First-principles data

formula & space group & case & functional & remark & result & experiment \\
\hline
AtBrGe & P3m1, No. 156 & - & r²SCAN+rVV10 shifted to the HSE06 gap & - & long-wavelength index of refraction 2.80; ε$_{inf}$ 7.83; refractive index n (λ = 589 nm) 3.14; long-wavelength birefringence 0.158; optical anisotropy Δn (589 nm) 0.239; photon energy at which the direct absorption coefficient reaches 1 μm⁻¹ 2.62 eV & - \\
CaGe$_3$Rh$_6$Si & P-6m2, No. 187 & - & DFT-r2SCAN & - & modulus of rigidity 85.0 GPa; Young's modulus 222 GPa; Poisson's ratio 0.31; calculated density 9.02 g/cm³; inverse volume compressibility 190 GPa; Ranganathan–Ostoja-Starzewski anisotropy index 0.18 & - \\
La2IrB10 & Pbam & - & DFT-r2SCAN & - & average interband ε₂ between 800 and 2500 nm 9.8 & - \\
GaP & - & Zr$_\text{i}$ diffusion, 1+ charge state, unpaired electrons: 3 & DFT-r2SCAN & If the spin changes on the way, to 1 unpaired electrons, the barrier in r2SCAN could be as low as 1.49 eV; If the spin changes on the way, to 1 unpaired electrons, the barrier in HSE06 could be as low as 1.59 eV & activation energy for 3D migration 2.33 eV & - \\
GaMgNiPd & F-43m, No. 216 & - & DFT-r2SCAN & - & imaginary dielectric function ε$_2$ (interband only) at 3 eV 7.3; imaginary dielectric function ε$_2$ (interband only) at 5 eV 7.0 & - \\
B$_{12}$BrFr$_3$H$_{12}$ & R-3m, No. 166 & - & DFT-HSE06 & - & calculated direct band gap 5.66 eV; calculated E$_{gap}$ with SO coupling 5.51 eV; calculated min. direct gap (incl. SOC) 5.51 eV & - \\
Lu3ScSb4 & Pm-3m & +3% uniaxial strain along [111] & DFT-PBEsol & - & average volume per atom 27 Å³/atom & - \\
Ca3IrO6 & Fm-3m & - & MACE-MPA-0 (machine-learned potential) & without LO-TO splitting & highest-frequency Γ mode without LO–TO splitting 810 1/cm & - \\
Sr2NbN3 & C2/c & S on N's site, site 8f at 0.17 0.34 0.37 & r²SCAN with HSE06 band edges & - & zero-phonon line for hole capture in charge state 0 2.38 eV; Franck–Condon shift for hole capture at charge 0 0.67 eV; avg. phonon energy (h⁺ capture at q = 0) 52 meV; Huang–Rhys factor (lower bound) for hole capture in the 0 charge state 12.9; peak photon energy emitted if hole capture by the 0 charge state is radiative 1.70 eV & - \\
Ca2Cu2Ga & C2/c & (100) surface, 13.7 Å film & HSE12s & - & DOS within ~0.2 eV of E$_F$ 0.410 states/eV per atom & - \\
BiInNa$_2$Te$_4$ & R-3m, No. 166 & - & DFT-HSE06 & - & calculated E$_{gap}$ 0.8 eV & - \\
Ga$_2$Te$_5$ & I4/m, No. 87 & - & DFT-HSE06 & - & calculated E$_{gap}$ 1.6 eV & Ga2Te5 (I4/m): smallest direct gap = 1.36 eV (film, optical absorption corrected for scattering) \\
Br$_6$CsIn$_2$Y & R3, No. 146 & - & WC & without LO-TO splitting & highest-frequency Γ mode without LO–TO splitting 184 1/cm & - \\
PdSb$_2$Y$_6$ & P-62m, No. 189 & - & r²SCAN+rVV10 & - & average net Bader charge per Y atom 1.26 e; average net Bader charge per Pd atom -3.11 e; average net Bader charge per Sb atom -2.24 e & - \\
LaSc$_3$ & P-6m2, No. 187 & - & DFT (LDA) & doubtful: it includes the strain energy of another functional's geometry & formation enthalpy 0.1 eV per atom & - \\
Zr4PdPt & P4/mmm & - & LDA (VWN)+SOC & - & DOS within ~0.2 eV of E$_F$ 0.625 states/eV per atom & - \\
amorphous Zr$_{0.79}$Ti$_{0.21}$O$_2$ & - & - & r²SCAN+rVV10 & a learned potential made the glass & κ$_{min}$ (Cahill-Pohl, 300 K) 1.1 W/(m K); Cahill-Pohl minimum thermal conductivity at high temperature 1.3 W/(m K); P-wave velocity V$_P$ 6.18 km/s; transverse sound velocity 3.18 km/s & - \\
CuLi$_5$O$_4$ & C2/m, No. 12 & -1.5% equibiaxial strain in (100), other strain components zero & DFT-HSE06 & - & lowest zone-center optical phonon frequency (negative if imaginary) 263.1 1/cm & - \\
amorphous Al$_{0.32}$Hf$_{0.31}$Si$_{0.26}$Sc$_{0.11}$O$_{1.785}$ & - & - & r²SCAN with HSE06's shift & a learned potential made the glass & calculated band gap energy by the Tauc method 5.940 eV; n(633 nm) 1.814 & - \\
AgRhS2 & P21/m & - & DFT-r2SCAN & - & formation enthalpy -0.5 eV per atom & - \\
L12 AuCu$_3$ & - & Rh$_\text{Cu}$, 8.33% Rh-doped & PBEsol+DMFT & - & largest long-lived d-shell local moment in the paramagnetic state 0.059 μ_B; maximum short-time (τ = 0) d-shell moment 1.101 μ_B & - \\
Al$_2$OSi & I-42d, No. 122 & p-type transport & HSE06+SOC & - & Seebeck coefficient at 600 K and a carrier concentration of 1e+18 cm⁻³ 22 μV/K; Seebeck coefficient at 600 K and a carrier concentration of 1e+19 cm⁻³ 27 μV/K; Seebeck coefficient at 600 K and a carrier concentration of 1e+20 cm⁻³ 68 μV/K; Seebeck coefficient at 600 K and a carrier concentration of 1e+21 cm⁻³ 61 μV/K & - \\
Ca$_8$Mg$_4$Sr & I4/mmm, No. 139 & - & DFT-r2SCAN & - & modulus of the magnesium nuclear quadrupole coupling e²Qq/h 2.23 MHz; highest ν$_{NQR}$(Mg) 0.636 MHz & - \\
NaBiTe2 & R-3m & - & GAM & without LO-TO splitting & highest-frequency Γ mode without LO–TO splitting 129 1/cm & - \\
Al$_6$Ni$_5$Ru & Cmmm, No. 65 & - & DFT-PBEsol & - & average volume per atom 12 Å³/atom & - \\
clinoenstatite-type GeMgO$_3$ & - & - & DFT-r2SCAN & - & static dielectric constant 8 & GeMgO3 (Pbca): static permittivity = 6.8 (polycrystal, microwave dielectric measurement) \\
O$_3$W & P-42$_1$m, No. 113 & +1.5% equibiaxial strain in (001), other strain components zero & SCAN+rVV10 & - & strain energy 5.950 meV atom⁻¹; mean in-plane normal stress in the tension-positive convention 5.219 GPa & - \\
Rh$_4$SbSc$_3$ & R-3m, No. 166 & - & DFT-r2SCAN & - & Sc 3d contribution to N(E$_F$) in states per eV per Sc atom 0.28; Rh 4d contribution to N(E$_F$) in states per eV per Rh atom 0.81; Sb 5s contribution to N(E$_F$) in states per eV per Sb atom 0.030; Sb 5p contribution to N(E$_F$) in states per eV per Sb atom 0.63 & - \\
AlHf$_2$Tc & Fm-3m, No. 225 & (2 1 0) face & DFT-r2SCAN & - & E$_{vac}$ − E$_F$ 3.9 eV & - \\
I$_8$PuSn$_2$Tl & P2/m, No. 10 & - & r²SCAN+U & - & average volume per atom 45 Å³/atom & - \\
Fe$_5$Ir & C2/m, No. 12 & - & r²SCAN-L & - & calculated E$_{gap}$ 0.0 eV & - \\
NbNi$_2$ & Fd-3m, No. 227 & - & DFT-HSE06 & - & average volume per atom 13 Å³/atom & - \\